orthorhombic RaGdCuS3 [Cmcm] by r2SCAN shifted to the HSE06 gap => long-wavelength refractive index 2.41, electronic dielectric constant 5.79, index of refraction n for 589 nm light 2.55, optical birefringence (λ → ∞) 0.091, refractive-index anisotropy at 589 nm 0.113, photon energy at which the direct absorption coefficient reaches 1 μm⁻¹ 2.81 eV
C32H22Cl2N2O4Pd [P-1] by r2SCAN+rVV10 => electric field gradient Vzz at N -3.98 ×10²¹ V/m², N quadrupolar asymmetry parameter ηQ 0.28, magnitude of the N quadrupole coupling constant 1.97 MHz, highest N NQR frequency 1.62 MHz, electric field gradient Vzz at Cl 19.5 ×10²¹ V/m², Cl quadrupolar asymmetry parameter ηQ 0.07
monoclinic NaMoO3F [P2_1/m] by r2SCAN meta-GGA => E_f -2.39 eV per atom
monoclinic Fe2TaTe3 [P2_1/m], T = 600 K by r2SCAN+rVV10 => median phonon group velocity (heat-carrying modes, κ_max direction) 1.5 km/s, median phonon lifetime (heat-carrying modes, κ_max direction) 13 ps
Co3Se4 [C2/c] by r2SCAN meta-GGA => bulk modulus 86 GPa
KNb4O6 [P4/mmm] by r2SCAN meta-GGA => reflectance at 450 nm 39 %, reflectance at 550 nm 41 %, reflectance at 633 nm 42 %, reflectance at 650 nm 41 %
monoclinic Fe4Rh3Pd2 [C2/m] by r2SCAN meta-GGA => E_f -0.11 eV per atom
Tl3La2TbS6 [C2/m] by r2SCAN+rVV10 shifted to the HSE06 gap (remark: 4f levels left out) => computed absorption edge offset above Eg 0.88 eV, photon energy at which the direct absorption coefficient reaches 10 μm⁻¹ 3.85 eV, direct absorption coefficient at 589 nm 0.00 per μm, ideal PCE at 0.5 μm absorber thickness (direct transitions only) 2.0 %
tetragonal NdAu2Al2(112) [P4/nmm] by r2SCAN meta-GGA => surface energy 1.23 J/m^2
stishovite (SiO2) [P42/mnm] by Boltzmann equation in the hybrid HSE06 => off-diagonal fraction κOD/κL at room temperature from phonon Boltzmann transport at the HSE06 level 0.46 %, lattice thermal conductivity anisotropy ratio κ_max/κ_min at room temperature (BTE, HSE06) 1.85, min. principal κL (300 K, BTE, HSE06) 67.80 W/mK, average frequency-normalised phonon broadening at room temperature at the HSE06 level 0.5 %, HSE06 lattice thermal conductivity κ_lat at room temperature, averaged over x, y and z 87.1 W/mK [measured: thermal conductivity = 80 W/(m K) (single crystal, 295 K, time-domain thermoreflectance)]
rhombohedral CaPbSSe [R3m] by PET-OMAD-S (machine-learned potential) => E_f -1.31 eV per atom
LiScNiSi [F-43m] by rVV10 => volume 13.4 Å3/atom
trigonal InGaNAs [P3m1] by rSCAN => density of states N(E) averaged over approximately EF ± 0.4 eV 0.079 states/eV per atom
trigonal Y11VB18O3 [P3m1] by r2SCAN meta-GGA => E_f -1.07 eV per atom
orthorhombic PdPt5Sn2 [Pbam] by r2SCAN meta-GGA => reflectance at 450 nm 58 %, reflectance at 550 nm 64 %, reflectance at 633 nm 64 %, reflectance at 650 nm 64 %
rhombohedral Y4CuAg2Al [R-3m] by r2SCAN meta-GGA => electric field gradient Vzz at Al -0.60 ×10²¹ V/m², Al quadrupolar asymmetry parameter ηQ 0.00, magnitude of the Al quadrupole coupling constant 2.14 MHz, highest Al NQR frequency 0.641 MHz